Q: What does r2SCAN+rVV10 give for RuPo$_{2}$ [R3, #146]?
A: The formation energy is 0.0 eV atom⁻¹.

Task: estimate the r2SCAN+rVV10 result for AuGaTe$_{2}$ (gold gallium telluride) [I$\bar{4}$2d, #122].
Answer: formation energy -0.2 eV atom⁻¹

Task: estimate the r2SCAN meta-GGA result for K$_{3}$Na$_{2}$Mn$_{2}$I$_{9}$ (potassium sodium manganese iodide) [R3, #146].
Answer: ρ$_{calc}$ 2.98 g/cm³, energy relative to competing phases 85 meV atom⁻¹ and cohesive energy per atom 2.64 eV atom⁻¹

Task: estimate the SevenNet-l3i5 (machine-learned potential) result for TiTaN$_{2}$ (titanium tantalum nitride) [P3m1, #156].
Answer: frequency of the lowest Γ-point optical mode (negative values denote imaginary frequencies) 112.7 cm⁻¹

Q: What does MACE-MPA-0 (machine-learned potential) give for MoTaNbC$_{3}$ (molybdenum tantalum niobium carbide) [I4mm, #107]?
A: The frequency of the lowest Γ-point optical mode (negative values denote imaginary frequencies) is 107.5 cm⁻¹.

Q: What does perturbation theory (r2SCAN) give for indium antimonate [I4$_{1}$md, #109] (temperature: 300, bands: hse06, carriers: holes, doping: 19)?
A: The ε$_{∞}$ used in AMSET is 4.3.

Q: What does r2SCAN+rVV10 give for magnesium thioaluminate [C2/m, #12]?
A: The total magnetic moment per atom is 0.0 Bohr magnetons per atom.

Task: estimate the r2SCAN meta-GGA result for Na2MoO4 [Pnma].
Answer: stabilization energy due to electron self-trapping 0.97 eV, separation between the self-trapped electron level and the bottom of the conduction band 2.14 eV and depth of the small electron polaron state localised on molybdenum 2.14 eV

Task: estimate the GGA-PBEsol result for TiWGe$_{2}$ (titanium tungsten germanide) [P4mm, #99].
Answer: frequency of the lowest Γ-point optical mode (negative values denote imaginary frequencies) 125.2 cm⁻¹, phonon contribution to the basal-plane electrical resistivity at 300 K 13.58 uOhm cm, phonon-limited resistivity along the c axis at 300 K 47.58 uOhm cm, λ$_{e}$-ph 0.468 and conduction-electron mean free path at 300 K 7.013 nm

Q: What does HSE06@PBE give for hexagonal lithium peroxide?
A: The computed E$_{g}$ (direct) is 4.434 eV.
Experimentally, it has an optical gap of 3.0 eV (powder, 295 K, UV/Vis diffuse reflectance).

Q: What does r2SCAN meta-GGA give for USc$_{2}$P (uranium scandium phosphide) [P2$_{1}$/c, #14]?
A: The site magnetic moment (max.) is 2.47 Bohr magnetons, the spontaneous magnetization is 0.00 T, the absolute DOS spin polarization at E$_{F}$ is 0.0 % and the min(E$_{non}$-FM) − E$_{FM}$ is -46 meV per magnetic atom.

Task: estimate the PET-OMat-S (machine-learned potential) result for the Ru-Cu-Al compound RuCuAl [I4mm, #107] (fixed NiCuAl cell).
Answer: frequency of the lowest Γ-point optical mode (negative values denote imaginary frequencies) 219.1 cm⁻¹

Q: What does r2SCAN meta-GGA give for TiTaGe$_{2}$ (titanium tantalum germanide) [P4/mmm, #123]?
A: The average volume per atom is 16 Å³/atom.

Q: What does r2SCAN+U give for RbMgFeF$_{6}$ (rubidium magnesium iron fluoride) [Ima2, #46]?
A: The site magnetic moment (max.) is 4.07 Bohr magnetons, the spontaneous magnetization is 0.00 T and the min(E$_{non}$-FM) − E$_{FM}$ is -32 meV per magnetic atom.

Q: What does r2SCAN meta-GGA give for Ti6MoIr [I4/mmm]?
A: The average volume per atom is 16 Å³/atom.

Task: estimate the GGA-PBE result for ZrCuSnSb (zirconium copper tin antimonide) [P4/nmm, #129].
Answer: average volume per atom 21 Å³/atom